DFT results

At the HSE level, SrO2 (strontium dioxide) [Immm, #71] shows a volume of 15.3 Å³ per atom. As measured, SrO2 (I4/mmm) has a volume of 13.76 Å³/atom (diffraction).
At the r2SCAN+rVV10 with HSE06 band edges level, v_Sb in Mg1 Sb2 Sr2 [Cmc21, #36] (Wyck. 4a, frac. coords. 0 0.44 0.79, most defect-favoring growth limit) shows a formation energy with Fermi level at valence band top (charge +3) of 0.30 eV, a formation energy with Fermi level at valence band top (charge +2) of 0.13 eV, a formation energy with Fermi level at valence band top (charge +1) of 0.59 eV, a formation energy with Fermi level at valence band top (charge 0) of 1.86 eV and a formation energy with Fermi level at valence band top (charge -1) of 3.54 eV.
According to r2SCAN+rVV10, a film of CaF2 (111) on KMgF3 (100) has a work of separation of 0.497 J/m², a shortest distance across of 2.06 Å and an interface dipole of -0.190 eV.
At the r²SCAN level, Sc3Co2Si3 [Cmcm] shows a mean linear thermal expansion (1000 K) of 9.6 ppm/K and a mean linear thermal expansion (1300 K) of 9.6 ppm/K.
According to r²SCAN, Ba2 Eu1 Np1 O6 [P21/c, #14] has a net magnetic moment of 0.80 μB per atom.
At the rev-vdW-DF2 level, monoclinic thallium gallium selenide (remark: it relaxed far from the starting structure) shows a computed least direct gap of 1.19 eV.
According to r2SCAN+rVV10, Sr2LaTe3 [P-3m1] has a formation energy of -1.94 eV per atom.
According to r²SCAN, Ba3 Ca4 Ru1 [C2/m, #12] has a volume of 47.2 Å³ per atom.
At the HSE level, La on Sr's site in SrCa5S6 [C2/m] (remark: further charges may be stable) shows a transition level above valence band (+1/0) of 3.38 eV and a transition level below conduction band (+1/0) of 0.05 eV.
At the LDA (VWN) level, In1 Sb2 Zn2 [I4/mmm, #139] ((110) biaxial strain, ε = +2.4%) shows a density of states within about 0.2 eV of the Fermi level of 0.325 states/eV per atom.
According to r²SCAN, As2 Ga3 In2 P3 [R3m, #160] (remark: without LO-TO splitting) has a highest zone-center phonon frequency of 369 cm⁻¹.
According to r2SCAN+rVV10, NbSeS [P-3m1] has a net magnetic moment of 0.28 μB per atom.